BiCuO(AsO4) (P-1, #2) | r2SCAN | volume: 13.8 Å3/atom
TiNbVW (F-43m, #216), at 4.5 gigapascals | OFR2 | volume: 15.3 Å3/atom
CaNiPd3O8 (R-3m) | r2SCAN+U | volume: 13.4 Å3/atom
AgAu3InGa (P21/m, #11) | r2SCAN | volume: 18.2 Å3/atom
SiGe (R-3m, #166) | PET-MAD-S 1.6 (machine-learned potential) | volume: 21.4 Å3/atom
K2Sn2O3 (R32, #155) | r2SCAN+rVV10 | volume: 20.7 Å3/atom [measured: K2Sn2O3 (R-3m): volume = 21.28 Å³/atom (diffraction)]
AgMoPO4F2 (P-1, #2) | r2SCAN+rVV10 | volume: 13.2 Å3/atom
lithium perrhenate (LiReO4) (P-1, #2) | r2SCAN | volume: 14.4 Å3/atom [measured: volume = 14.47 Å³/atom (diffraction)]
GaAl2N3 (P-3m1), at 12 GPa | r2SCAN | volume: 8.3 Å3/atom
CaYSe2 (P4/mmm) | SG4 | volume: 23.7 Å3/atom
H5NBr2 (Imm2) | vdW-DF3-opt2 | volume: 15.7 Å3/atom
C7H11KO9S (P-1, #2) | r2SCAN+rVV10 | volume: 9.6 Å3/atom
lanthanum yttrium oxide (LaYO3) (R-3, #148) | HSE06 | volume: 16.0 Å3/atom
Ag4Au2In3 (P-1, #2) | r2SCAN | volume: 18.9 Å3/atom
In2Al3GaAs4P2 (Cm, #8), at 4 gigapascals | r2SCAN | volume: 22.6 Å3/atom
V6RuCo (Pm-3) | PBEsol | volume: 12.6 Å3/atom
K2CeBr4Cl2 (C2/m, #12) | r2SCAN+rVV10 | volume: 32.6 Å3/atom
Mo2NiRh (Cmmm) | HISS | volume: 13.4 Å3/atom
kesterite Ag2ZnGeS4 (I-4) | r2SCAN+rVV10 | volume: 21.1 Å3/atom
Ir3Co13 (Cmm2, #35) | PBEsol | volume: 11.1 Å3/atom
Fe8Ni2Ge (C2/m) | r2SCAN | volume: 11.8 Å3/atom
Ca11InP9 (Iba2, #45) | r2SCAN | volume: 23.2 Å3/atom
Mg2PtPd (I4/mmm) | r2SCAN | volume: 15.5 Å3/atom
Al0.867Sc0.133N (P63mc), random alloy | r2SCAN | volume: 10.9 Å3/atom
C14H10Br4FeS9 (P-1, #2), at 4 gigapascals | BEEF-vdW (remark: doubtful: the cell isn't fully relaxed) | volume: 14.0 Å3/atom [measured: C14H10Br4FeS9 (P-1) at ambient pressure: volume = 16.32 Å³/atom (296 K, diffraction)]
KCdP (P63/mmc, #194) | r2SCAN | volume: 27.8 Å3/atom
Pb3V2O8 (P21/c) | r2SCAN | volume: 15.5 Å3/atom [measured: Pb3V2O8 (R-3m): volume = 16.27 Å³/atom (diffraction)]
FePd3Pt12 (P4/mmm, #123) | r2SCAN | volume: 15.1 Å3/atom
InGa5N4As2 (P1, #1) | HSE06 | volume: 15.2 Å3/atom
RhPd5 (Cmmm, #65) | r2SCAN+D3(BJ)-ATM | volume: 14.6 Å3/atom
Ba2CoKN (P4/mmm) | PBEsol | volume: 25.5 Å3/atom
Ni2Rh7 (P-31m, #162) | r2SCAN | volume: 13.2 Å3/atom